First-principles data

formula, symmetry, experimental value, theory, isotropic modulus of rigidity [GPa], aggregate Young's modulus [GPa], ν_iso, stiffness matrix element C11 [GPa], stiffness matrix element C12 [GPa], stiffness matrix element C13 [GPa]
chalcopyrite ZnGeP2, I-42d, -, r²SCAN, 55.4, 136, 0.231, 136, 57.5, 59.6
ZrSiS, P4/nmm, -, B3LYP, 87.4, 212, 0.212, 261, 54.8, 72.6
Ti2CS, P63/mmc, "shear modulus 129 GPa (polycrystal, sound velocity), Young's modulus 290 GPa (211 MAX phase), Poisson's ratio 0.16 (ultrasonic pulse-echo sound velocities)", vdW-DF2, 112, 270, 0.207, 289, 84.6, 81.4
rock-salt lanthanum monosulfide, Fm-3m, -, r2SCAN+D3, 42.5, 110, 0.292, 212, 25.7, 25.7
A15 trichromium silicide, -, "shear modulus 137 GPa, Young's modulus 342 GPa (single crystal, Voigt-Reuss mean of ultrasonic elastic constants), Poisson's ratio 0.286, C11 416 GPa, C12 98.7 GPa", optB88-vdW, 148, 369, 0.250, 472, 133, 133
CeVO4 (cerium orthovanadate), I41/amd, -, PBE+U, 40.3, 106, 0.314, 170, 13.1, 67.2
rock-salt lead(II) telluride, -, "shear modulus 22.6 GPa, Young's modulus 56.9 GPa, Poisson's ratio 0.26, C11 107.95 GPa (single crystal, 303.2 K), C12 7.7 GPa (altaite, 298 K)", vdW-DF-cx, 26.5, 66.3, 0.249, 126, 3.1, 3.1
Ta (tantalum metal), Im-3m, "shear modulus 69.2 GPa (bcc, polycrystal, 298 K), Young's modulus 186 GPa (body-centered cubic, 298 K), Poisson's ratio 0.35 (bcc, soft annealed), C11 260.9 GPa (single crystal, 300 K, adiabatic), C12 161 GPa (bcc)", PBE+D3, 71.3, 192, 0.345, 284, 168, 168